DFT results

Compound & Symmetry & System & Functional & Volume [Å³/atom] & experiment \\
\hline
AlRh$_2$Ca$_2$ & Immm & - & r2SCAN meta-GGA & 20.4 & - \\
NaInSnO4 & Pnma & - & r2SCAN+rVV10 & 12.3 & - \\
Hg$_2$SiTe$_4$ & I$\bar{4}$ & - & r2SCAN+rVV10 & 32.0 & - \\
MgGa3 & Pm-3m & - & r2SCAN meta-GGA & 17.8 & - \\
Be$_3$Co$_2$Lu & P6/mmm & - & r2SCAN meta-GGA & 11.6 & - \\
MnVN2 & P4/mmm & - & r2SCAN meta-GGA & 9.1 & - \\
wurtzite BeTe & P63mc & - & DFT (PBEsol) & 22.1 & - \\
LuMn2C2 & P-3m1 & - & r2SCAN meta-GGA & 11.3 & - \\
cubic AgCs$_2$SbCl$_6$ & - & - & HSE06 hybrid DFT & 31.4 & volume = 30.32 Å³/atom (213 K, diffraction) \\
In$_2$S$_3$ & Cc & - & PET-OMAD-S (machine-learned potential) & 25.5 & In2S3 (R-3c): volume = 21.83 Å³/atom (diffraction) \\
PaSi & Cmcm & - & r2SCAN meta-GGA & 21.3 & - \\
AuPt & R$\bar{3}$m & - & AM05 & 15.8 & - \\
BaTlBi & P3m1 & - & r2SCAN+rVV10 & 37.4 & - \\
CuGaS$_2$ & P3m1 & - & DFT (PBEsol) & 16.7 & CuGaS2 (I-42d): volume = 18.75 Å³/atom (diffraction) \\
TiO & P6$_3$/mmc & - & WC & 9.4 & TiO (Fm-3m): volume = 9.11 Å³/atom (diffraction) \\
Be$_3$ScO$_6$B & R3 & - & r2SCAN meta-GGA & 8.7 & - \\
BiNaO$_2$ & C2/c & no spin & DFT (PBE) & 16.1 & BiNaO2 (C2/c): volume = 15.60 Å³/atom (diffraction) \\
Sc2MgGa2 & P4/mbm & - & r2SCAN meta-GGA & 19.9 & volume = 20.07 Å³/atom (293 K, diffraction) \\
BiTlBa$_2$ & Amm2 & - & r2SCAN meta-GGA & 41.7 & - \\
PtO$_2$ & I4/m & - & r2SCAN+rVV10 & 13.3 & - \\
fluorite-type Ga$_2$Pt & - & at 2 GPa & DFT (PBE) & 17.8 & Ga2Pt (Fm-3m) at ambient pressure: volume = 17.21 Å³/atom (diffraction) \\
Bi$_2$YO$_4$I & P4/mmm & - & r2SCAN meta-GGA & 18.5 & volume = 18.14 Å³/atom (diffraction) \\
TiSrTeO$_6$ & P312 & - & r2SCAN meta-GGA & 13.9 & - \\
AgScO$_2$ & P6$_3$/mmc & - & PET-OMAD-S (machine-learned potential) & 13.5 & - \\
Cu7TlSn & P4/nmm & - & r2SCAN meta-GGA & 15.6 & - \\
2H-NbLiS$_2$ & P6$_3$/mmc & - & rev-vdW-DF2 & 15.7 & volume = 15.49 Å³/atom (diffraction) \\
Au$_4$Ca$_3$Ba & P4/mmm & - & DFT (PBE) & 26.0 & - \\
LuBr$_2$ & Fm$\bar{3}$m & - & PET-OMat-S (machine-learned potential) & 27.7 & - \\
Hg$_2$Y & P6/mmm & - & r2SCAN meta-GGA & 24.0 & volume = 23.23 Å³/atom (diffraction) \\
RhY$_2$H$_2$ & I4/mmm & - & DFT (PBEsol) & 14.6 & - \\
Ir$_5$TaBaB$_2$ & P4/mmm & - & DFT (PBE) & 16.7 & - \\
BaNiTeO6 & P312 & - & r2SCAN+rVV10 & 14.2 & - \\